Values from experiment

## Zn3As2O8 (P21/c, Z = 2, diffraction)
Experimental results
cell volume V: 344.4 Å³

## Bi4Rh (cubic Ia-3d, Ia-3d, 120 atoms per cell, 300 K, powder XRD)
Experimental results
cell volume V: 3328 Å³

## KHfCuF7 (Cmcm, 80 atoms per cell, diffraction)
Experimental results
cell volume V: 1069 Å³

## SmAsS (Pnma, Z = 4, diffraction)
Experimental results
cell volume V: 257.7 Å³

## Al2SiO5 (Pnnm, 32 atoms per cell, single crystal, single-crystal X-ray diffraction)
Experimental results
cell volume V: 341.9 Å³

## C12H12N10NiO4S2 (P-1, Z = 1, 293 K, diffraction)
Experimental results
cell volume V: 471.2 Å³

## K2PdCl4 (H1_5 type, P4/mmm, Z = 1)
Experimental results
cell volume V: 204.3 Å³

## V (bcc, Im-3m, 2 atoms per cell, 298 K)
Experimental results
cell volume V: 28.07 Å³

## Co2MnGe (Heusler, Fm-3m, 16 atoms per cell)
Experimental results
cell volume V: 190 Å³

## CuP4O11 (P-1, Z = 4, diffraction)
Experimental results
cell volume V: 786 Å³

## SmMn2Si2 (tetragonal ThCr2Si2-type, I4/mmm, 10 atoms per cell, 300 K, powder XRD)
Experimental results
cell volume V: 165.8 Å³

## LaInO3 (Pnma, 20 atoms per cell, powder XRD)
Experimental results
cell volume V: 278.6 Å³